Calculated properties

Within r2SCAN, ZrSi2 (space group Cmcm) is found to have a volume of 17 Å³/atom. Experiment gives it a volume of 16.71 Å³/atom (diffraction). NiPd2Te2 (space group No. 72) was studied in PBEsol, where its volume equals 18 Å³/atom. Ga4SnZn4 (space group No. 12) was studied in r2SCAN, where its volume equals 18 Å³/atom. Within HSE06, tavorite vanadium fluorophosphate is found to have a volume of 12 Å³/atom. BaFeP2Rh (space group No. 119) was studied in HSE06, where its volume equals 19 Å³/atom. CGeSi (space group No. 46) was studied in PET-OMAD-S (machine-learned potential), where its volume equals 14 Å³/atom. Ir2Mg3Mn (space group No. 227) was studied in r2SCAN, where its volume equals 17 Å³/atom. Within PBEsol+D3(BJ), AsClCu2 (space group No. 156) (at 4.5 GPa) is found to have a volume of 15 Å³/atom. Within r2SCAN, Bi2Ti4V (space group No. 140) is found to have a volume of 21 Å³/atom. BIn3O6 (space group No. 62) was studied in r2SCAN, where its volume equals 12 Å³/atom. magnesium orthosilicate (space group No. 148) was studied in HSE06, where its volume equals 12 Å³/atom. Measurements on Mg2SiO4 (Pnma) find a volume of 10.37 Å³/atom (diffraction). Within r2SCAN+rVV10, C22H46N6S2 (space group No. 2) is found to have a volume of 8 Å³/atom.